[r2SCAN+rVV10] VCl2 in P-31c: calculated density = 3.26 g cm⁻³, cohesive energy = 4.25 eV atom⁻¹ [experimental value: VCl2 (P-3m1): cohesive energy 3.98 eV per atom (heats of formation); VCl2 (hexagonal, P-3m1): density 3.09 g/cm³]
[GW (G0W0 from PBEsol)] B1 BaS, at p = 2 GPa: calculated minimum direct band gap = 3.383 eV [experimental value: BaS (NaCl structure, Fm-3m) at ambient pressure: smallest direct gap 3.94 eV (2 K, at X)]
[rev-vdW-DF2] CaCuO2 in P4/mmm: calculated density = 4.80 g cm⁻³, ΔE vs. competing phases = 17 meV per atom, electronic density of states at the Fermi level N(E_F) = 0.17 per eV per atom
[HSE03] BN in P-6m2, -3% biaxial strain parallel to (0001): calculated E_g = 5.60 eV [experimental value: unstrained BN (P-6m2): optical gap 6.04 eV (deep-UV cryogenic micro-photoluminescence of the exciton)]
[r2SCAN+rVV10] BaSr2TiS5 in I4/mcm (remark: the crystal is unstable): reaction energy for loss of solid sulfur = 0.94 eV per S atom
[DFT (r2SCAN)] α-Hf: calculated E_g = 0.00 eV [experimental value: band gap 0 eV (a metal, no gap)]
[hybrid DFT (HSE06)] LiOH in Imm2: calculated min. direct gap = 7.10 eV
[RPBE] Au-covered Ag(111) at a strain of −2%: d-band center = -3.55 eV, energy change of the most favourable swap with the second atomic layer = -0.05 eV, electrochemical dissolution potential = 1.55 V
[r2SCAN+rVV10] KTiCuAs2 in I-4m2: calculated density = 4.46 g cm⁻³, ΔE vs. competing phases = -73 meV per atom, cohesive energy = 3.96 eV atom⁻¹
[PET-OMat-S (machine-learned potential)] TaVN2 in P-6m2 (remark: without LO-TO splitting): highest optical phonon frequency at Γ = 629 1/cm
[DFT (r2SCAN)] NaLaPd4 in F-43m: lowest principal value of ρ_e-ph at room temperature from the r2SCAN functional = 55.49 μΩ cm, resistivity anisotropy ρ_max/ρ_min (r2SCAN) = 1, r2SCAN electron-phonon resistivity at 77 K in the Ziman approximation = 11.71 μΩ cm, temperature coefficient of the phonon-limited resistivity at room temperature in r2SCAN = 0.344 % per K, τ_Drude (300 K, r2SCAN) = 15.9 fs, plasma energy ħω_p (r2SCAN) = 2.35 eV
[HSE06@PBE] MgMoN2 in P6_3/mmc, -1% biaxial strain parallel to (0001): calculated E_g = 1.57 eV
[DFT (r2SCAN)] Ca2Ga2As in P-3m1: rms Fermi velocity = 3.30 10⁵ m/s, intermediate-to-minimum plasma frequency ratio = 1.0
[DFT (r2SCAN)] MoBe4C3 in P6_3/mmc: formation enthalpy = -0.26 eV atom⁻¹
[PET-OMAD-S (machine-learned potential)] ZrSiC2 in Pm: cell volume per atom = 12.4 Å³ per atom
[r2SCAN+rVV10] BiSbTeSe2 in P2_1/m (remark: without LO-TO splitting): highest optical phonon frequency at Γ = 187 1/cm [experimental value: BiSbTeSe2 (alloy, R-3m): highest zone-centre phonon 186.6 cm⁻¹ (5 K, Raman)]